First-principles data

According to r²SCAN+rVV10, Ca5Bi3O [I4/mcm, No. 140] has a modulus of rigidity of 19.5 GPa, an elastic modulus (E) of 50.6 GPa, a negative ratio of transverse to axial strain of 0.30, a density ρ of 5.54 g/cm3, a hydrostatic bulk modulus of 41.8 GPa and a universal anisotropy index A^U of 4.7. At the r²SCAN+U level, MnIn(BO3)2 [P-1] shows a modulus of rigidity of 79.8 GPa, an elastic modulus (E) of 206 GPa, a negative ratio of transverse to axial strain of 0.29, a density ρ of 4.88 g/cm3, a hydrostatic bulk modulus of 157 GPa and a universal anisotropy index A^U of 0.74. At the r2SCAN meta-GGA level, Mo2Cr3Fe [R-3m, No. 166] shows a modulus of rigidity of 83.8 GPa, an elastic modulus (E) of 226 GPa, a negative ratio of transverse to axial strain of 0.35, a density ρ of 8.69 g/cm3, a hydrostatic bulk modulus of 247 GPa and a universal anisotropy index A^U of 0.26. According to r2SCAN meta-GGA, Y4NiIn [F-43m] has a modulus of rigidity of 25.1 GPa, an elastic modulus (E) of 66.0 GPa, a negative ratio of transverse to axial strain of 0.32, a density ρ of 5.58 g/cm3, a hydrostatic bulk modulus of 60.4 GPa and a universal anisotropy index A^U of 0.18. At the r2SCAN meta-GGA level, Na17Al5O16 [Cm, No. 8] shows a modulus of rigidity of 38.7 GPa, an elastic modulus (E) of 97.2 GPa, a negative ratio of transverse to axial strain of 0.26, a density ρ of 2.58 g/cm3, a hydrostatic bulk modulus of 66.3 GPa and a universal anisotropy index A^U of 0.05. At the r2SCAN meta-GGA level, Sr2NiIr2 [Immm, No. 71] shows a modulus of rigidity of 40.2 GPa, an elastic modulus (E) of 106 GPa, a negative ratio of transverse to axial strain of 0.31, a density ρ of 9.41 g/cm3, a hydrostatic bulk modulus of 87.8 GPa and a universal anisotropy index A^U of 1.0. According to r2SCAN meta-GGA, HfMnAs [Pnma, No. 62] has a modulus of rigidity of 76 GPa and an elastic modulus (E) of 192 GPa. At the r2SCAN meta-GGA level, Hf3Ti4TaN8 [R-3m, No. 166] shows a modulus of rigidity of 180 GPa, an elastic modulus (E) of 446 GPa, a negative ratio of transverse to axial strain of 0.24, a density ρ of 10.1 g/cm3, a hydrostatic bulk modulus of 285 GPa and a universal anisotropy index A^U of 0.27. According to r2SCAN meta-GGA, Ti3Zn2In [P4/mmm] has a modulus of rigidity of 67.0 GPa, an elastic modulus (E) of 167 GPa, a negative ratio of transverse to axial strain of 0.25, a density ρ of 6.46 g/cm3, a hydrostatic bulk modulus of 109 GPa and a universal anisotropy index A^U of 0.63. At the r2SCAN meta-GGA level, MgFeIr2 [Fm-3m, No. 225] shows a modulus of rigidity of 109 GPa, an elastic modulus (E) of 278 GPa, a negative ratio of transverse to axial strain of 0.28, a density ρ of 13.8 g/cm3, a hydrostatic bulk modulus of 211 GPa and a universal anisotropy index A^U of 0.40. According to r2SCAN meta-GGA, NaNpO2(CO3) [Pmn2_1, No. 31] has a modulus of rigidity of 22.3 GPa, an elastic modulus (E) of 56.9 GPa, a negative ratio of transverse to axial strain of 0.28, a density ρ of 5.14 g/cm3, a hydrostatic bulk modulus of 26.0 GPa and a universal anisotropy index A^U of 7.1. At the r²SCAN+U level, Cu2SiO4 [P4_2/nnm, No. 134] shows a modulus of rigidity of 31 GPa and an elastic modulus (E) of 85 GPa. At the r²SCAN+rVV10 level, Sr2ZnSbAs [Cmc2_1, No. 36] shows a modulus of rigidity of 26.1 GPa, an elastic modulus (E) of 65.3 GPa, a negative ratio of transverse to axial strain of 0.25, a density ρ of 4.97 g/cm3, a hydrostatic bulk modulus of 43.5 GPa and a universal anisotropy index A^U of 0.46. At the r2SCAN meta-GGA level, Mg8Ni2Pt [C2/m] shows a modulus of rigidity of 23.8 GPa, an elastic modulus (E) of 62.3 GPa, a negative ratio of transverse to axial strain of 0.31, a density ρ of 4.32 g/cm3, a hydrostatic bulk modulus of 48.8 GPa and a universal anisotropy index A^U of 2.5. At the r2SCAN meta-GGA level, Cu4GaSn [Cmcm, No. 63] shows a modulus of rigidity of 46.8 GPa, an elastic modulus (E) of 124 GPa, a negative ratio of transverse to axial strain of 0.33, a density ρ of 8.61 g/cm3, a hydrostatic bulk modulus of 121 GPa and a universal anisotropy index A^U of 1.2. At the r²SCAN+rVV10 level, MgSiN2 (magnesium silicon nitride) [P4_12_12, No. 92] shows a modulus of rigidity of 94 GPa and an elastic modulus (E) of 240 GPa. As measured, MgSiN2 (Pna21) has a shear modulus of 113 GPa (powder) and a Young's modulus of 281 GPa (ceramic). At the r2SCAN meta-GGA level, Fe2NiRuP2 [Pmc21] shows a modulus of rigidity of 92.0 GPa, an elastic modulus (E) of 242 GPa, a negative ratio of transverse to axial strain of 0.32, a density ρ of 8.12 g/cm3, a hydrostatic bulk modulus of 217 GPa and a universal anisotropy index A^U of 0.39. At the r2SCAN meta-GGA level, YPdSb2 [P4/nmm, No. 129] shows a modulus of rigidity of 29.7 GPa, an elastic modulus (E) of 78.5 GPa, a negative ratio of transverse to axial strain of 0.32, a density ρ of 7.74 g/cm3, a hydrostatic bulk modulus of 73.8 GPa and a universal anisotropy index A^U of 0.05. At the r2SCAN meta-GGA level, Y2Si2O7 (yttrium disilicate) [Pnma, No. 62] shows a modulus of rigidity of 67 GPa and an elastic modulus (E) of 169 GPa. Measurements on Y2Si2O7 (C2/m) find a shear modulus of 65 GPa and a Young's modulus of 170 GPa. At the r2SCAN meta-GGA level, HoPd3S4 [Pm-3n] shows a modulus of rigidity of 27.9 GPa, an elastic modulus (E) of 77.5 GPa, a negative ratio of transverse to axial strain of 0.39, a density ρ of 6.89 g/cm3, a hydrostatic bulk modulus of 118 GPa and a universal anisotropy index A^U of 0.65. According to r²SCAN+U, ilmenite-type NiMnO3 has a modulus of rigidity of 109 GPa and an elastic modulus (E) of 277 GPa. According to r2SCAN meta-GGA, CaRhGa3 [I4mm, No. 107] has a modulus of rigidity of 25.4 GPa, an elastic modulus (E) of 68.7 GPa, a negative ratio of transverse to axial strain of 0.35, a density ρ of 6.14 g/cm3, a hydrostatic bulk modulus of 76.0 GPa and a universal anisotropy index A^U of 0.32. At the r²SCAN+rVV10 level, K2SO3 [P-3m1] shows a modulus of rigidity of 12 GPa and an elastic modulus (E) of 33 GPa. According to r2SCAN meta-GGA, BaLaBiTe [P4/mmm, No. 123] has a modulus of rigidity of 24 GPa and an elastic modulus (E) of 60 GPa. At the r2SCAN meta-GGA level, Nb2CuZn5 [P4/mmm, No. 123] shows a modulus of rigidity of 72 GPa and an elastic modulus (E) of 184 GPa. At the r²SCAN+rVV10 level, CsGa3S5 [P2_1/c, No. 14] shows a modulus of rigidity of 15.0 GPa, an elastic modulus (E) of 37.2 GPa, a negative ratio of transverse to axial strain of 0.24, a density ρ of 3.57 g/cm3, a hydrostatic bulk modulus of 23.0 GPa and a universal anisotropy index A^U of 0.29. At the r2SCAN meta-GGA level, ZrNbO4 [P-1] shows a modulus of rigidity of 96 GPa and an elastic modulus (E) of 252 GPa. According to r²SCAN+rVV10, Cs3PSe4 [Pnma, No. 62] has a modulus of rigidity of 6.0 GPa, an elastic modulus (E) of 16.1 GPa, a negative ratio of transverse to axial strain of 0.34, a density ρ of 4.23 g/cm3, a hydrostatic bulk modulus of 16.7 GPa and a universal anisotropy index A^U of 0.13. At the r²SCAN+rVV10 level, MnTa2Se6 [C2/m, No. 12] shows a modulus of rigidity of 25.5 GPa, an elastic modulus (E) of 62.3 GPa, a negative ratio of transverse to axial strain of 0.22, a density ρ of 7.49 g/cm3, a hydrostatic bulk modulus of 33.8 GPa and a universal anisotropy index A^U of 2.3. At the r2SCAN meta-GGA level, La2Mg4RhAu [Amm2, No. 38] shows a modulus of rigidity of 25.3 GPa, an elastic modulus (E) of 65.6 GPa, a negative ratio of transverse to axial strain of 0.30, a density ρ of 5.84 g/cm3, a hydrostatic bulk modulus of 53.4 GPa and a universal anisotropy index A^U of 1.1. According to r2SCAN meta-GGA, TaW [Cmmm, No. 65] has a modulus of rigidity of 77 GPa and an elastic modulus (E) of 210 GPa. At the r2SCAN meta-GGA level, Mn2Pd9Zn [P4/mmm, No. 123] shows a modulus of rigidity of 49.5 GPa, an elastic modulus (E) of 135 GPa, a negative ratio of transverse to axial strain of 0.36, a density ρ of 10.6 g/cm3, a hydrostatic bulk modulus of 164 GPa and a universal anisotropy index A^U of 1.6.